DFT results

[PBEsol+DMFT] Ni2FeV (P4/mmm): Sommerfeld coefficient γ = 20.036 mJ/(mol K²)
[DFT-r2SCAN] Pd6MgAs2 (C2/m): energy above the convex hull = 57 meV per atom, cohesive energy = 3.99 eV atom⁻¹, density of states at the Fermi energy = 0.34 per eV per atom, γ_bare = 7.20 mJ/(mol K²), density = 9.70 g/cc
[r2SCAN, harmonic] WMo3N8 (P-6m2): r2SCAN first phonon gap ω_top/ω_bottom (no gap = 1) = 1.31, vibrational zero-point energy at the r²SCAN level = 101.3 meV per atom, DFT (r2SCAN) vibrational entropy at T = 298 K = 128 J/(mol K)
[DFT-r2SCAN] SnIn5Ba5 (P-6m2): energy above the convex hull = 38 meV per atom, cohesive energy = 2.95 eV atom⁻¹, density of states at the Fermi energy = 0.33 per eV per atom, γ_bare = 8.7 mJ/(mol K²), density = 5.72 g/cc, formation energy per atom including spin-orbit coupling = -0.639 eV atom⁻¹
[PBEsol+DMFT] Cu3Rh2Mo3 (R32): Sommerfeld coefficient γ = 22.328 mJ/(mol K²)
[DFT-r2SCAN] LaMgGeSi (I41/amd): energy above the convex hull = 0.0 meV per atom, cohesive energy = 4.24 eV atom⁻¹, density of states at the Fermi energy = 0.21 per eV per atom, γ_bare = 1.96 mJ/(mol K²), density = 4.96 g/cc
[r2SCAN+rVV10] Bi2Se2S (R3m): Cv (T = 50 K) = 59.0 J/(mol K), Cv (T = 100 K) = 96.5 J/(mol K), Cv (T = 200 K) = 116.0 J/(mol K), Cv (T = 298 K) = 120.5 J/(mol K), Cv (T = 600 K) = 123.5 J/(mol K), Cv (T = 1000 K) = 124.5 J/(mol K)
[PET-OMAD-S (machine-learned potential)] InAl2P2Sb (Imm2): softest optical mode frequency at q = 0 (negative if unstable) = 67.28 1/cm, mean linear thermal expansivity at 300 K = 4.212 ppm/°C, mode-averaged Grüneisen parameter at T = 300 K = 0.543, heat capacity Cp at 300 K = 132.84 J/(mol K), third-law entropy at 298.15 K = 176.04 J/(mol K)
[DFT-r2SCAN] Ti4Co9 (R-3m): energy above the convex hull = 80 meV per atom, cohesive energy = 4.88 eV atom⁻¹, density of states at the Fermi energy = 1.18 per eV per atom, γ_bare = 36.0 mJ/(mol K²), density = 7.45 g/cc
[DFT-r2SCAN] VTiMnSe4 (Cm): Cv (T = 50 K) = 49.0 J/(mol K), Cv (T = 100 K) = 112.0 J/(mol K), Cv (T = 200 K) = 154.0 J/(mol K), Cv (T = 298 K) = 164.5 J/(mol K), Cv (T = 600 K) = 172.2 J/(mol K), Cv (T = 1000 K) = 173.6 J/(mol K)
[DFT-r2SCAN] AgAu12Zn3 (P4/mmm): energy above the convex hull = 19 meV per atom, cohesive energy = 3.13 eV atom⁻¹, density of states at the Fermi energy = 0.30 per eV per atom, γ_bare = 11.2 mJ/(mol K²), density = 16.43 g/cc, formation energy per atom including spin-orbit coupling = -0.115 eV atom⁻¹
[PBEsol+DMFT] AlB2-type VB2: Sommerfeld coefficient γ = 3.552 mJ/(mol K²) [measured: Sommerfeld coefficient = 3.99 mJ/(mol K²) (from the heat capacity, on a strongly textured, nearly single-crystalline sample)]